First-principles data

At the DFT (r2SCAN) level, Th2TlH4 (I4/mcm, no. 140) shows a field gradient Vzz (Th) of -14.2 ×10²¹ V/m², a field gradient's asymmetry (Th) of 0.39, a quadrupole coupling size (Th) of 1066 MHz, a highest NQR line (Th) of 311 MHz, a field gradient Vzz (Tl) of 34.8 ×10²¹ V/m² and a field gradient's asymmetry (Tl) of 0.00.
At the DFT (r2SCAN) level, ZrRhPtGa (I-4m2, no. 119) shows a field gradient Vzz (Ga) of 2.60 ×10²¹ V/m², a field gradient's asymmetry (Ga) of 0.00, a quadrupole coupling size (Ga) of 10.7 MHz and a highest NQR line (Ga) of 5.37 MHz.
According to r²SCAN+U+rVV10, NaAg2MnBr6 (R3) has a field gradient Vzz (Na) of 0.10 ×10²¹ V/m², a field gradient's asymmetry (Na) of 0.03, a quadrupole coupling size (Na) of 0.254 MHz, a highest NQR line (Na) of 0.127 MHz, a field gradient Vzz (Mn) of 0.07 ×10²¹ V/m² and a field gradient's asymmetry (Mn) of 0.35.
At the DFT (r2SCAN) level, CaMo2Ge2C (P4/mmm) shows a field gradient Vzz (Ca) of -1.87 ×10²¹ V/m², a field gradient's asymmetry (Ca) of 0.00, a quadrupole coupling size (Ca) of 1.84 MHz, a highest NQR line (Ca) of 0.394 MHz, a field gradient Vzz (Mo) of 18.5 ×10²¹ V/m² and a field gradient's asymmetry (Mo) of 0.68.
At the DFT (r2SCAN) level, Mn5Si3-type Y5Si3 shows a field gradient Vzz (Si) of 3.05 ×10²¹ V/m² and a field gradient's asymmetry (Si) of 0.05.
According to DFT (r2SCAN), FeRh5Ga4 (P4/mmm, no. 123) has a field gradient Vzz (Fe) of 1.21 ×10²¹ V/m² and a field gradient's asymmetry (Fe) of 0.00.
According to DFT (r2SCAN), Ti6NiCu (I4/mmm) has a field gradient Vzz (Ni) of -0.43 ×10²¹ V/m², a field gradient's asymmetry (Ni) of 0.79, a quadrupole coupling size (Ni) of 1.67 MHz, a highest NQR line (Ni) of 0.915 MHz, a field gradient Vzz (Cu) of -2.74 ×10²¹ V/m² and a field gradient's asymmetry (Cu) of 0.04.
At the DFT (r2SCAN) level, CaNi2B (P6222) shows a field gradient Vzz (Ca) of -1.43 ×10²¹ V/m², a field gradient's asymmetry (Ca) of 0.14, a quadrupole coupling size (Ca) of 1.41 MHz, a highest NQR line (Ca) of 0.302 MHz, a field gradient Vzz (Ni) of -3.09 ×10²¹ V/m² and a field gradient's asymmetry (Ni) of 0.15.
At the r²SCAN+U level, CoFe2V3(PO4)6 (P1) shows a field gradient Vzz (Co) of 10.0 ×10²¹ V/m², a field gradient's asymmetry (Co) of 0.29, a quadrupole coupling size (Co) of 102 MHz and a highest NQR line (Co) of 21.6 MHz.
According to DFT (r2SCAN), HfMn4B2 (Cmmm, no. 65) has a field gradient Vzz (Hf) of -11.9 ×10²¹ V/m², a field gradient's asymmetry (Hf) of 0.12, a quadrupole coupling size (Hf) of 967 MHz, a highest NQR line (Hf) of 207 MHz, a field gradient Vzz (B) of -0.31 ×10²¹ V/m² and a field gradient's asymmetry (B) of 0.15.
At the DFT (r2SCAN) level, Ag5CuS3 (C2/m, no. 12) shows a field gradient Vzz (Cu) of 7.65 ×10²¹ V/m², a field gradient's asymmetry (Cu) of 0.03, a quadrupole coupling size (Cu) of 40.7 MHz and a highest NQR line (Cu) of 20.4 MHz.
According to DFT (r2SCAN), Pt2AuB2 (I4/mmm, no. 139) has a field gradient Vzz (B) of -0.97 ×10²¹ V/m², a field gradient's asymmetry (B) of 0.00, a quadrupole coupling size (B) of 0.949 MHz and a highest NQR line (B) of 0.475 MHz.
According to DFT (r2SCAN), SmSF (P4/nmm, no. 129) has a field gradient Vzz (S) of -2.66 ×10²¹ V/m², a field gradient's asymmetry (S) of 0.00, a quadrupole coupling size (S) of 4.46 MHz, a highest NQR line (S) of 2.23 MHz, a field gradient Vzz (F) of 1.27 ×10²¹ V/m² and a field gradient's asymmetry (F) of 0.00.
According to r²SCAN+rVV10, InHf4Te8 (R-3m, no. 166) has a field gradient Vzz (In) of -1.59 ×10²¹ V/m², a field gradient's asymmetry (In) of 0.00, a quadrupole coupling size (In) of 29.6 MHz and a highest NQR line (In) of 4.93 MHz.
According to DFT (r2SCAN), trigonal LaF3 has a field gradient Vzz (La) of -3.43 ×10²¹ V/m², a field gradient's asymmetry (La) of 0.83, a quadrupole coupling size (La) of 17.1 MHz and a highest NQR line (La) of 3.39 MHz. In experiments on LaF3 (P-3c1), the field gradient asymmetry is 0.82 (for La, by nuclear magnetic resonance, on a powder) and the quadrupole coupling is 15.9 MHz (for La, for ¹³⁹La, by nuclear magnetic resonance, on a powder).
At the DFT (r2SCAN) level, YZr2Al (Cmcm) shows a field gradient Vzz (Y) of -1.54 ×10²¹ V/m², a field gradient's asymmetry (Y) of 0.13, a field gradient Vzz (Al) of 0.62 ×10²¹ V/m², a field gradient's asymmetry (Al) of 0.55, a quadrupole coupling size (Al) of 2.19 MHz and a highest NQR line (Al) of 0.624 MHz.